- In₂PdLi (Fm3̄m): r²SCAN R at λ = 450 nm 68 %, R at λ = 550 nm 59 %, R at λ = 633 nm 53 %, R at λ = 650 nm 51 %
- Pt₇Ta₆ (R3̄m): EAM (force field) bulk modulus K 190 GPa
- SnTiCsBr₆ (C2): r2SCAN+U+rVV10 minimum titanium–bromine bond distance d_min 2.55 angstrom, minimum tin–bromine bond distance d_min 2.82 angstrom, minimum cesium–bromine bond distance d_min 3.51 angstrom
- CrSrN₂ (P2₁/c): r²SCAN magnetic moment per atom 0.00 μB/atom
- Na2ZnB6O11 (C2/c): r²SCAN powder SHG coefficient 0.00 pm/V, d_max for E(2ω) ∥ E(ω) 0.00 pm/V
- SnGeS₃ (P2₁/c), germanium interstitial (Geᵢ): r2SCAN+rVV10 with HSE06 band edges (remark: further charges may be stable) charge-state transition level (2+/0) referenced to the VBM 1.21 eV, charge-state transition level (2+/0) under the CBM 0.95 eV
- SnAl₂MgO₆ (P3̄m1), at 6 GPa: SCAN+rVV10 photon energy at which the absorption coefficient reaches 10 μm⁻¹ 5.512 eV, reflectivity R(λ = 589 nm) 9.160 %, 589 nm refractive index 1.858, extinction coefficient κ (λ = 589 nm) 0.115, 193 nm refractive index 1.996, extinction coefficient κ (λ = 193 nm) 0.320
- stannous chlorophosphate (Ama2): r2SCAN + spin-orbit coupling magnitude of the valence-band spin splitting 0.00 meV, valence-band spin-splitting coefficient α 0.06 eV Å, spin-orbit-induced spin splitting in the conduction band 3 meV, CB spin-splitting coefficient α 0.16 eV Å
- Al₂Zn₂Ca (100) (I4/mmm), 4.1 Å film: HISS work function Φ 3.59 eV
- β-manganese(II) tetraborate, at 600 K: r2SCAN+U third- to second-order force ratio F_3/F_2 in percent at classical thermal displacements 14, four-phonon scattering as a percentage of all scattering of heat-carrying phonons 6, Wigner coherence term as a percentage of total κ_L 11
- CoK₂Br₂Cl₄ (C2/m): r2SCAN+U+rVV10 imaginary dielectric function ε_2 (interband only) at 3 eV 3.6, imaginary dielectric function ε_2 (interband only) at 5 eV 1.2
- trimagnesium diarsenide (R3̄c): r²SCAN mean Bader basin volume V_Bader of Mg 7.2 Å³, mean Bader basin volume V_Bader of As 45.6 Å³
- TiPt5Zn4 (P4/mmm): r²SCAN Drude plasma energy ħΩ_p 5.06 eV, rms Fermi velocity ⟨v_F²⟩^(1/2) 6.51 ×10⁵ m/s, bulk resistivity × electron mean free path 13.6 ×10⁻¹⁶ Ω m², lowest plasma frequency ω_p 4.85 eV, max. plasma freq. 5.17 eV, product of resistivity and electron mean free path along the most favourable axis 12.5 ×10⁻¹⁶ Ω m²
- In₂AuSe (Cmc2₁): HSE06 computed band-gap energy 0.00 eV
- MnAu7In2Sb2 (I4/mmm): r²SCAN Mn 3d partial density of states at the Fermi level per eV per Mn atom 0.25, Au 5d partial density of states at the Fermi level per eV per Au atom 0.12, In 5s partial density of states at the Fermi level per eV per In atom 0.077, In 5p partial density of states at the Fermi level per eV per In atom 0.53, Sb 5s partial density of states at the Fermi level per eV per Sb atom 0.037, Sb 5p partial density of states at the Fermi level per eV per Sb atom 0.61
- spinel cadmium aluminum oxide: LDA computed band-gap energy 2.84 eV
- stannic sulfide (R3̄m): r2SCAN+rVV10 phonon free energy at 50 K 39 meV atom⁻¹, phonon free energy at 100 K 36 meV atom⁻¹, phonon free energy at 200 K 21 meV atom⁻¹, phonon free energy at 298 K -5 meV atom⁻¹, phonon free energy at 600 K -124 meV atom⁻¹, phonon free energy at 1000 K -341 meV atom⁻¹
- MgBiTlBr₆ (P3̄1c): r2SCAN+rVV10 formation energy -1.13 eV/atom
- NbRbF₅ (C2/c): HSE06 size of the largest magnetic moment inside any niobium atomic sphere 0.48 Bohr magnetons
- InAg₃Sc₄ (R3̄m): r²SCAN ε′(633 nm) 1.1, imaginary relative permittivity (2nk) at 633 nm 11
- diamond-cubic Ge (Fd-3m), As on Ge's site next to B on Ge's site: r²SCAN binding energy E_b for As_Ge• + B_Ge′ → (As_Ge–B_Ge)× (isolated defects minus complex) 0.23 eV
- Pt₂Rh₅Mo₂ (C2/m): r²SCAN imaginary dielectric function ε_2 (interband only) at 3 eV 24, imaginary dielectric function ε_2 (interband only) at 5 eV 6.6
- amorphous Si-B-Al-O-N (cation ratio Si:B:Al = 60:23:17, N/(N+O) = 0.35): r2SCAN+rVV10 (remark: a learned potential made the glass) density ρ 2.557 g cm⁻³, elastic modulus (E) 115.866 GPa, average cation coordination number 3.766, mean bond length ⟨d⟩ 1.650 angstrom, energy of formation ΔE_f -2.165 eV/atom
- CsKAu2 (Amm2): HSE06 computed min. direct gap 0.28 eV, computed E_gap with SO coupling 0.11 eV, computed direct gap E_g,dir with spin-orbit coupling included 0.19 eV
- CuCsS₄ (P1̄): r2SCAN+rVV10 volume 25.9 Å3/atom [observed: CuCsS4 (P212121): volume = 25.62 Å³/atom (diffraction)]
- Al₄CuPtSc₂ (Amm2): r²SCAN density of states at the Fermi level 0.28 per eV per atom
- Zn₈Ca₃Sr (P3m1): r²SCAN Sr-site V_zz 2.19 ×10²¹ V/m², η_Q(Sr) 0.00, magnitude of e²qQ/h at the Sr site 16.2 MHz, highest NQR transition frequency for Sr 2.70 MHz
- ZnAg₃Li₃F₈ (R3̄m): r²SCAN in-plane (ab) electron effective mass 0.80 mₑ, electron effective mass along c 0.61 mₑ
- YSbV2O8 (I-4m2): vdW-DF3-opt2 volume 13.5 Å3/atom
- KZn(HSO₄)(SO₄)·2H₂O (P1): r²SCAN K-site V_zz -1.91 ×10²¹ V/m², η_Q(K) 0.99, magnitude of e²qQ/h at the K site 2.78 MHz, highest NQR transition frequency for K 1.60 MHz, Zn-site V_zz 1.02 ×10²¹ V/m², η_Q(Zn) 0.96
- cubic yttrium monoselenide (100) on cubic chromium nitride (100): r2SCAN+rVV10 shortest distance across the interface 2.32 angstrom, potential step due to the interface dipole -1.17 eV
- In₂Li₃ (0001) (R3̄m), top layer half a plane of Li, then Li and In: r²SCAN Δz of surface Li (positive away from the slab center) -0.43 angstrom